First-principles data

Formula & Space group & Case & Method & Remark & Result & experimental value \\
\hline
SrCaGd2O5 & Cmcm & - & DFT-PBE & - & net spin moment 0.00 μB per atom & - \\
rutile SnO$_2$ & P4$_2$/mnm & -2% equibiaxial strain in (001) & DFT-PBEsol & - & bulk modulus 219 GPa & unstrained SnO2 (P42/mnm): bulk modulus 205 GPa \\
Be1 S2 Zn1 & P$\bar{4}$m2 & +1% strain along [100], no Poisson relaxation & DFT-PBEsol & - & average nearest-neighbour interatomic distance 2.174 Å; minimum distance from Be to its nearest neighbors 2.129 Å; d$_{max}$ from Be to its first coordination shell 2.138 Å & - \\
HfOsSi & Amm2 & - & DFT-r2SCAN & - & crystal density 14.10 g/cc; energy relative to the most stable decomposition products 12 meV per atom; E$_{coh}$ 7.28 eV per atom; Fermi-level density of states 0.31 per eV per atom & - \\
Mg3Zn3N4 & Pmc21 & - & DFT-HSE06 & - & calculated smallest direct gap 1.32 eV; crystal density 4.49 g/cc & - \\
Cs34 S24 Sr7 & P1 & - & DFT-HSE06 & - & calculated energy band gap 2.95 eV & - \\
Li1 Sn1 Yb1 & P6$_3$/mmc & - & DFT-r2SCAN & - & G-modulus 31.7 GPa; tensile modulus 76 GPa & - \\
Y2S3 & Pnma & - & DFT-r2SCAN & - & average volume per atom 21.6 Å^3/atom & Y2S3 (P21/m): volume 23.57 Å³/atom (293 K, diffraction) \\
TiNbC2 & P-3m1 & - & DFT-PBEsol & - & lowest q = 0 optical phonon frequency ν$_{opt}$ (minus sign if imaginary) 100.6 cm^-1; e-ph resistivity at 300 K (I ∥ ab) 42.31 μΩ cm; phonon-limited electrical resistivity ρ$_c$ at 300 K 50.35 μΩ cm; total EPC strength λ 0.882; electron mean free path at 300 K 3.093 nm & - \\
WC-type MoP & - & - & r²SCAN, Reuss's bound at 300 K & - & r2SCAN-calculated K$_{Reuss}$ at 300 K 219 GPa & bulk modulus 213 GPa (WC-type hexagonal, powder, 300 K, high-pressure synchrotron XRD) \\
La2Co4Ge3Sb & P4mm & - & DFT-r2SCAN & the magnetic order is undecided & net spin moment 0.00 μB per atom & - \\
Nb4 Ni1 P1 & P4/mcc & - & DFT-r2SCAN & - & crystal density 8.18 g/cc; energy relative to the most stable decomposition products 100 meV per atom; E$_{coh}$ 6.13 eV per atom; Fermi-level density of states 0.73 per eV per atom & - \\